Calculated properties

At the r2SCAN level, AsBeHSr (space group P3m1) shows a V/N of 16.3 Å³/atom.

According to r2SCAN, CoNbZn₂ (space group F4̄3m) has a V/N of 13.6 Å³/atom.

At the r2SCAN level, Ag₂N₂SeTeTh₂ (space group P4mm) shows a V/N of 21.1 Å³/atom.

At the r2SCAN level, Al₄MgNi (space group Cmcm) shows a V/N of 16.2 Å³/atom.

According to r2SCAN, CuMgRhSn (space group F4̄3m) has a V/N of 15.7 Å³/atom.

According to r2SCAN+rVV10, C₂₂H₁₆N₂O (space group P1) has a V/N of 9.3 Å³/atom. Experimentally, it has a volume of 9.95 Å³/atom (293 K, diffraction).

At the MACE-MPA-0 (machine-learned potential) level, BeMgSe₄Zn₂ (space group I4̄2m) shows a V/N of 22.8 Å³/atom.

According to r2SCAN+D3(BJ), Pd₃S₅Se (space group R3) has a V/N of 17.8 Å³/atom.

According to r2SCAN+U+rVV10, CdCl₄V (space group C2/m) has a V/N of 23.2 Å³/atom.

At the MACE-MPA-0 (machine-learned potential) level, CuSn₄ (space group Ccce) shows a V/N of 24.6 Å³/atom.

According to r2SCAN, Rb2PdF5 (space group P4/mmm) (at 7.5 GPa) has a V/N of 15.7 Å³/atom.

At the PBEsol level, Au₂NbV (space group P4/mmm) (under biaxial strain of +1.5% in the (110) plane) shows a V/N of 16.2 Å³/atom.